Computed values

Q: What does r2SCAN meta-GGA give for SrAgTeF (space group P4/nmm)?
A: The E_form is -2.15 eV atom⁻¹.

Task: estimate the r2SCAN meta-GGA result for Zn3O2 (space group Cm).
Answer: E_form -1.28 eV atom⁻¹

Q: What does AM05 give for In2AlN2P (space group P3m1)?
A: The E_form is -0.24 eV atom⁻¹.

Task: estimate the r2SCAN meta-GGA result for D022 NbAl3.
Answer: E_form -0.48 eV atom⁻¹

Q: What does vdW-DF-cx give for Al3Ge (space group Fm-3m)?
A: The E_form is 0.14 eV atom⁻¹.

Q: What does DFT-LDA give for Hf2RuN (space group Immm)?
A: The E_form is -0.83 eV atom⁻¹.

Task: estimate the r2SCAN+rVV10 result for BiSbTe3 (space group P2/m).
Answer: E_form -0.20 eV atom⁻¹

Task: estimate the r2SCAN+rVV10 result for MoCu3 (space group Pmmm).
Answer: E_form 0.25 eV atom⁻¹

Q: What does r2SCAN+rVV10 give for K3Ce3HfS8 (space group R-3m)?
A: The E_form is -2.06 eV atom⁻¹.

Task: estimate the r2SCANh result for DyFeO3 orthoferrite.
Answer: E_form -2.93 eV atom⁻¹
As measured, it has a formation enthalpy of -1379 kJ/mol (compiled experimental thermochemistry).

Task: estimate the r2SCAN+rVV10 result for TlTe (space group I4/mcm).
Answer: E_form -0.28 eV atom⁻¹
In experiments on it, the formation enthalpy is -0.233 eV per atom (at 298 K, by electromotive force measurements).

Task: estimate the SCAN+rVV10 result for Mg4IrPtAl2 (space group P-6m2).
Answer: E_form -0.76 eV atom⁻¹

Task: estimate the rev-vdW-DF2 result for Mo5S12 (space group C2) (no spin).
Answer: E_form -0.38 eV atom⁻¹

Q: What does HSE06 hybrid DFT give for Mn2MoN (space group R3m) (remark: doubtful: it includes the strain energy of another functional's geometry)?
A: The E_form is 0.52 eV atom⁻¹.

Q: What does r2SCAN+D3(BJ) give for InGa3Bi4S4 (space group P1)?
A: The E_form is -0.46 eV atom⁻¹.

Task: estimate the r2SCAN meta-GGA result for BaSr2FeO5 (space group Immm).
Answer: E_form -2.55 eV atom⁻¹

Task: estimate the r2SCAN+rVV10 result for GaAlSe3 (space group Cm).
Answer: E_form -0.83 eV atom⁻¹

Task: estimate the r2SCAN meta-GGA result for Ba4Y3BiO10 (space group P1).
Answer: E_form -2.94 eV atom⁻¹

Task: estimate the r2SCAN+rVV10 result for Ag2GeS3 (space group P21/c).
Answer: E_form -0.27 eV atom⁻¹
In experiments on Ag2GeS3 (Cmc21), the formation enthalpy is -198 kJ/mol, or -0.342 eV/atom (298 K, EMF).

Task: estimate the r2SCAN meta-GGA result for CoGe2 (space group Pnnm).
Answer: E_form 0.07 eV atom⁻¹

Q: What does MS0 give for Bi2LaAlO6 (space group P4/mmm)?
A: The E_form is -1.67 eV atom⁻¹.

Q: What does r2SCAN+rVV10 give for C10H16BrN2O2S4Sb (space group P-1)?
A: The E_form is -0.19 eV atom⁻¹.

Task: estimate the HSE06 hybrid DFT result for CsMgF3 (space group P63/mmc).
Answer: E_form -3.32 eV atom⁻¹

Task: estimate the HSE06 hybrid DFT result for AuPO4 (space group C2/c).
Answer: E_form -1.40 eV atom⁻¹

Task: estimate the optB88-vdW result for Pb4V2O4(Se2O5)(SeO3)4 (space group Fdd2).
Answer: E_form -1.41 eV atom⁻¹

Q: What does r2SCAN meta-GGA give for Pd12Cu6Sb (space group R-3)?
A: The E_form is -0.15 eV atom⁻¹.

Q: What does r2SCAN meta-GGA give for ScTi2N2 (space group Immm)?
A: The E_form is -1.70 eV atom⁻¹.

Task: estimate the r2SCAN meta-GGA result for YbRu2O6 (space group P-31m).
Answer: E_form -1.78 eV atom⁻¹

Task: estimate the MACE-MPA-0 (machine-learned potential) result for LaNi2BiC (space group Cmcm).
Answer: E_form -0.22 eV atom⁻¹

Task: estimate the r2SCAN+rVV10 result for C6H8MnN10O2 (space group Aea2).
Answer: E_form -0.21 eV atom⁻¹

Q: What does r2SCAN meta-GGA give for CaAl2As2O7 (space group R32)?
A: The E_form is -2.50 eV atom⁻¹.

Q: What does r2SCAN+rVV10 give for Cs3DyEr2Te6 (space group C2/m)?
A: The E_form is -1.65 eV atom⁻¹.